{"compound": "double perovskite ReCaSr₂O₆", "method": "DFT (r2SCAN)", "strontium 4d density of states at the Fermi energy per eV per strontium atom": 0.021, "calcium 3d density of states at the Fermi energy per eV per calcium atom": 0.029, "rhenium 5d density of states at the Fermi energy per eV per rhenium atom": 0.63, "oxygen 2p density of states at the Fermi energy per eV per oxygen atom": 0.070}
{"compound": "Ti₆CN₂", "space_group": "No. 136", "method": "DFT (r2SCAN)", "ρ (I ∥ a) at 300 K [μΩ·cm]": 37, "c-axis resistivity at 300 K [μΩ·cm]": 20}
{"compound": "GaZn₂O₂N", "space_group": "No. 186", "method": "r2SCAN+rVV10", "cell volume per atom [Å³/atom]": 11.5}
{"compound": "TiTlLi₃Se₄", "space_group": "No. 215", "method": "r2SCAN+rVV10", "EFG V_zz (Se) [×10²¹ V/m²]": 1.28, "asymmetry parameter η of the Se EFG tensor": 0.00}
{"compound": "InGaAsP", "space_group": "R3m", "method": "r2SCAN + spin-orbit coupling", "remark": "The undoped crystal's own electrons and holes change the coefficient by 10 μV/K or more up to 10¹⁸ per cm³ at 600 K and up to 10¹⁹ at 900 K, and the second set's often at heavier doping and lower temperature too. Those values, of which some even have their sign reversed, hang on the gap, and on giving electrons and holes the same relaxation time. r2SCAN usually makes a gap too narrow. HSE06 gives these bands a gap of 0.61 eV", "undoped Seebeck coefficient α at 300 K (scattering rate ∝ DOS) [μV/K]": -457, "undoped Seebeck coefficient α at 600 K (scattering rate ∝ DOS) [μV/K]": -243, "undoped Seebeck coefficient α at 900 K (scattering rate ∝ DOS) [μV/K]": -169}
{"compound": "Cu2HgI5", "space_group": "P1", "method": "r2SCAN+U+rVV10", "Fermi-level density of states [per eV per atom]": 0.26}
{"compound": "GaPd₈Ge₂", "space_group": "No. 71", "system": "(001) facet, film 11.6 angstroms in thickness", "method": "MS1", "vacuum work function [eV]": 4.80}
{"compound": "Pt₆TiMg₅", "space_group": "No. 71", "method": "DFT (r2SCAN)", "electronic density of states N(E_F) with SO coupling [per eV per atom]": 0.30, "cohesive energy per atom with spin-orbit coupling (SOC) [eV per atom]": 4.57}
{"compound": "ZrTe₂", "space_group": "No. 186", "method": "hybrid DFT (HSE06)", "computed electronic band gap [eV]": 0.00}
{"compound": "MnP-type PdGe", "space_group": "Pnma", "method": "PET-OMAD-S (machine-learned potential)", "cell volume per atom [Å³/atom]": 15.8, "lab value": "volume = 15.75 Å³/atom (diffraction)"}
{"compound": "Y3NbO7", "space_group": "C2221", "system": "at 300 K", "method": "DFT (r2SCAN)", "50% quantile of the κ_L-weighted phonon frequency distribution [cm-1]": 60, "90% quantile of the κ_L-weighted phonon frequency distribution [cm-1]": 243}
{"compound": "MgCo2(PO4)2", "space_group": "P21/c", "method": "r2SCAN+U shifted to the HSE06 gap", "lowest photon energy with direct absorption coefficient α_dir ≥ 1 μm⁻¹ [eV]": 4.95, "computed onset energy in excess of the band gap E_g [eV]": 0.01, "lowest photon energy with direct absorption coefficient α_dir ≥ 10 μm⁻¹ [eV]": 6.38, "absorption coefficient at 589 nm from direct transitions [per μm]": 0.00, "photovoltaic efficiency limit of a 0.5 μm film from direct optical transitions [%]": 0.0}
{"compound": "Cs3Tm2BiTe6", "space_group": "C2/m", "method": "r2SCAN+rVV10", "number of 5p electrons per cesium atom in filled states": 6.0, "Cs 5p-band center vs. VBM (occupied states) [eV]": -8.59, "number of 5d electrons per thulium atom in filled states": 1.8, "number of 6s electrons per bismuth atom in filled states": 2.0, "Bi 6s-band center vs. VBM (occupied states) [eV]": -10.26, "number of 6p electrons per bismuth atom in filled states": 2.4}
{"compound": "Cd₄SeTe₃", "space_group": "No. 38", "method": "DFT (r2SCAN)", "computed electronic band gap [eV]": 0.84}
{"compound": "MnPd5As", "space_group": "P4/mmm", "system": "neutral Mn interstitial, 28-atom cell", "method": "r2SCAN+rVV10", "density of electronic states g(E) within roughly 0.4 eV on either side of the Fermi level [states/eV per atom]": 0.272, "spin polarisation near the Fermi level [%]": 29.57, "total magnetic moment per cell [μB]": 23.72, "max. atomic spin moment m_s [μB]": 4.348}
{"compound": "CuH", "space_group": "P63mc", "method": "DFT (r2SCAN)", "unsigned quadrupole coupling constant (QCC) of H [MHz]": 0.0028, "max. NQR freq. (H) [MHz]": 0.0021}
{"compound": "CoRu₄Zr₅", "space_group": "No. 123", "system": "under 12 GPa", "method": "DFT (r2SCAN)", "cell volume per atom [Å³/atom]": 16.1}
{"compound": "HfMgN₂", "space_group": "No. 62", "system": "hole-type charge carriers", "method": "HSE06 + spin-orbit coupling", "maximum PF/τ at 300 K [×10¹⁰ W/(m K² s)]": 4.7, "maximum PF/τ at 600 K [×10¹⁰ W/(m K² s)]": 13, "maximum PF/τ at 900 K [×10¹⁰ W/(m K² s)]": 27}
{"compound": "Co₄NbTa", "space_group": "No. 164", "method": "DFT-PBEsol", "remark": "doubtful: the cells may be in different spin or electronic states, so their differences needn't come from the stated change", "Young's modulus (Voigt–Reuss–Hill average) [GPa]": 280.1}
{"compound": "Sn₃Ni₁₂Si", "space_group": "No. 123", "method": "DFT (r2SCAN)", "EFG V_zz (Si) [×10²¹ V/m²]": -0.53, "asymmetry parameter η of the Si EFG tensor": 0.00}
{"compound": "ScTl₂NaF₆", "space_group": "No. 225", "method": "r2SCAN, harmonic", "highest lattice vibrational frequency from the r2SCAN meta-GGA [cm-1]": 529, "DFT (r2SCAN) frequency of the lowest-lying period-doubling lattice mode (imaginary taken as negative) [cm-1]": 31, "upper-to-lower edge frequency ratio of the lowest phonon band gap (r2SCAN, 1 if no gap)": 1.3, "square root of the one-axis MSD of fluorine atoms at 0 K calculated with the r²SCAN functional [Å]": 0.0791, "fluorine phonon band centre ω_av from r2SCAN [cm-1]": 226, "F-sublattice mean force constant at the r2SCAN level [N/m]": 82}
{"compound": "KZnPuTe3", "space_group": "Cmcm", "method": "r2SCAN+rVV10", "valence band effective density of states N_v at 300 K [cm^-3]": 6.9e+18, "energy offset ΔE to the next same-spin valence band [eV]": 0.16, "absolute energy difference between the majority- and minority-spin VBMs [eV]": 0.67}
{"compound": "InY₃O₆", "space_group": "No. 148", "system": "N substituting for O, at (0.03, 0.21, 0.4), Wyckoff 18f, defect E_form minimized over allowed chemical potentials", "method": "r2SCAN with HSE06 band edges", "formation energy with the Fermi level at midgap [eV]": 3.05}
{"compound": "Sn₄Mg₃La₂", "space_group": "No. 64", "method": "DFT (r2SCAN)", "interband contribution to ε_2 at 3 eV": 15, "interband contribution to ε_2 at 5 eV": 6.5}